| Compound | Space group | experiment | Theory | Result |
|---|---|---|---|---|
| CsLiO | P2<sub>1</sub>/c | - | hybrid DFT (HSE06) | calculated E<sub>g</sub>^dir 3.95 eV |
| MgNbOsGa | F-43m | - | hybrid DFT (HSE06) | calculated E<sub>g</sub>^dir 1.38 eV; calculated band gap with SOC 0.88 eV; calculated SOC-corrected minimum direct gap 1.33 eV |
| TlCuNpS<sub>3</sub> | Cmcm | - | hybrid DFT (HSE06) | calculated E<sub>g</sub>^dir 1.94 eV |
| C-type chromium metaphosphate | - | - | hybrid DFT (HSE06) | calculated E<sub>g</sub>^dir 5.21 eV |
| cubic HfO2 | Fm-3m | HfO2 (monoclinic, P21/c): smallest direct gap 5.61 eV (powder, 300 K, diffuse reflectance); HfO2 (phase not stated): band gap 5.68 eV | GW (G0W0 from r2SCAN) | calculated E<sub>g</sub>^dir 5.80 eV; quasiparticle weight at the valence band maximum 0.79; Z<sub>CBM</sub> 0.83; calculated band gap with SOC 5.81 eV; calculated SOC-corrected minimum direct gap 5.81 eV |
| Ta2O5 | Cm | Ta2O5 (Amm2): band gap 4.0 eV (powder, diffuse reflectance); Ta2O5 (phase not stated): band gap 3.9 eV | DFT (r2SCAN) | calculated E<sub>g</sub>^dir 3.68 eV; calculated band gap with SOC 3.56 eV |
| RaSb2Cl12 | P1 | - | r2SCAN+rVV10 | calculated E<sub>g</sub>^dir 2.28 eV; calculated band gap with SOC 2.24 eV |
| LiCuCdF6 | P-31c | - | hybrid DFT (HSE06) | calculated E<sub>g</sub>^dir 3.80 eV |
| Ta<sub>3</sub>SeI<sub>4</sub>Br<sub>3</sub> | P3m1 | - | r2SCAN+rVV10 | calculated E<sub>g</sub>^dir 0.95 eV; calculated band gap with SOC 0.92 eV |
| Ba2InMoO6 | R-3m | - | r2SCAN+U | calculated E<sub>g</sub>^dir 1.18 eV |
| MgCd<sub>2</sub>MnTe<sub>4</sub> | Pmm2 | - | hybrid DFT (HSE06) | calculated E<sub>g</sub>^dir 2.36 eV; calculated band gap with SOC 2.16 eV |
| Ag₂AlCoF₇ | C2/c, #15 | - | r2SCAN+U | calculated E<sub>g</sub>^dir 2.22 eV |